Simulation summary

ordered Mg0.2Hg0.8Te (Cm, No. 8), substitutional Ga impurity at the Hg site (Ga_{Hg}) (site 3 of 4), 1 in 12 by PBEsol (remark: doubtful) → ΔE_sub 0.07 eV
Al2Pt3La (Cmcm, No. 63), neutral vacant La site (Vac_{La}), 24-atom cell by r²SCAN → N(E) within ~0.4 eV of E_F 0.363 states/eV per atom
beta-BaZn2As2 (I4/mmm) by HSE06 → theoretical energy gap 0.33 eV [lab value: band gap = 0.23 eV (tetragonal ThCr2Si2-type (beta), ceramic, four-probe dc conductivity)]
BiScO3 (R3c) by r²SCAN → peak center of the strongest Raman line 158 cm^-1, percent area of the most intense Raman band 26, scattering efficiency per unit path length and solid angle of the strongest Raman peak 830 ×10⁻⁹ per cm per sr, total Raman scattering efficiency S 3200 ×10⁻⁹ per cm per sr, mean ε_∞ 5.43
Ga4Au2Ba3 (C2/m, No. 12) by r²SCAN → bulk modulus B_0 46 GPa
Ga4Ru5Ge (P4/mmm, No. 123) by r²SCAN → bare conduction-electron plasma energy E_p 6.86 eV, lowest bare plasma energy over all polarisations 6.21 eV, lowest plasmon energy 19.73 eV, solar absorptance at zero transmittance 38 %, luminous transmittance of a 10 nm thick film 41 %, energy width ΔE of the hyperbolic window 0.00 eV
ReH6Cl12 (P-1) by r2SCAN+rVV10 → hole eff. mass (2° from a) 2.4 m_0, effective hole mass along a direction tilted 8° from the c axis 4.5 m_0
Ag2Pd9Fe (P4/mmm, No. 123), neutral vacant Ag site (Vac_{Ag}), 24-atom cell by r²SCAN → N(E) within ~0.4 eV of E_F 0.848 states/eV per atom, spin polarisation of the electronic states near the Fermi level -24.78 %, total magnetization of the cell 11.85 Bohr magnetons, largest single-site spin moment (m_max) 3.542 Bohr magnetons